| Crystal | Space group | System | measured | Theory | Remark | Electron-phonon coupling constant λ | Electrons' mean free path at 300 K [nm] |
|---|---|---|---|---|---|---|---|
| B2 MgLa | Pm-3m | - | - | DFT-PBEsol | - | 0.514 | 3.764 |
| Au | - | - | electron–phonon coupling constant 0.13 (femtosecond pump-probe reflectivity) | DFT-r2SCAN | - | 0.207 | 30.55 |
| Ag | - | +1.5% shear deformation between [110] and [001] | unstrained Ag (Fm-3m): electron–phonon coupling constant 0.13 (recommended thermodynamic lambda) | DFT-r2SCAN | - | 0.140 | 49.50 |
| body-centered cubic Ba | - | at p = 3 GPa | - | DFT-r2SCAN | - | 0.377 | 7.279 |
| B11 ZrAg | P4/nmm | +3.6% uniaxial strain along [110], other dimensions held | - | DFT-PBEsol | - | 0.286 | 8.247 |
| B2 ScRu | - | - | - | DFT-PBEsol | - | 0.424 | 9.399 |
| ordered W₀.₈₇₅Mo₀.₁₂₅ | Pm-3 | - | - | DFT-r2SCAN | - | 0.244 | 12.69 |
| C15 ZrW₂ | - | +1% (110) biaxial strain | - | DFT-PBEsol | - | 0.219 | 13.92 |
| B1 TaC | - | at p = 5 GPa | TaC (Fm-3m) at ambient pressure: electron–phonon coupling constant 0.62 | DFT-r2SCAN | - | 0.918 | 3.972 |
| Nb₃Sb | Pm-3n | - | electron–phonon coupling constant 0.3 (A15) | DFT-r2SCAN | doubtful | 0.373 | 5.261 |
| NaCl-type ScSb | - | at p = 3 GPa | - | DFT-r2SCAN | - | 0.094 | 32.81 |
| Pt2Si | I4/mmm | +1.5% uniaxial strain along [100] | - | DFT-PBEsol | - | 0.273 | 35.19 |
| C15 TaV₂ | Fd-3m | - | - | DFT-r2SCAN | doubtful | 1.171 | 1.419 |
| TaW | Pm-3m | - | - | DFT-r2SCAN | - | 0.467 | 10.71 |
| L12 ScIn₃ | - | same cell size and shape as YIn₃ | - | DFT-r2SCAN | - | 0.677 | 6.484 |
| infinite-layer CaCuO₂ | - | +2% (100) biaxial strain | - | DFT-r2SCAN | - | 0.123 | 27.31 |
| ordered Hf₀.₇₅Ti₀.₂₅N | Pm-3m | - | - | DFT-PBEsol | - | 0.831 | 4.057 |
| W | - | - | electron–phonon coupling constant 0.26 (femtosecond pump-probe reflectivity) | DFT-r2SCAN | - | 0.257 | 19.29 |
| rock-salt ZrN | - | - | electron–phonon coupling constant 0.6266 (by McMillan's formula) | DFT-r2SCAN | - | 0.857 | 4.722 |
| cubic Laves phase SrPd₂ | - | - | - | DFT-PBEsol | - | 0.152 | 11.06 |
| γ-ZrH | - | +2.25% shear deformation between [001] and [100] | - | DFT-PBEsol | - | 0.389 | 5.066 |
| AuCu3-type YIn₃ | Pm-3m | - | - | DFT-r2SCAN | - | 0.496 | 9.440 |
| L12 ZrIr3 | Pm-3m | - | - | DFT-r2SCAN | - | 0.320 | 11.19 |
| C15 CaPt₂ | Fd-3m | - | - | DFT-PBEsol | - | 0.519 | 4.717 |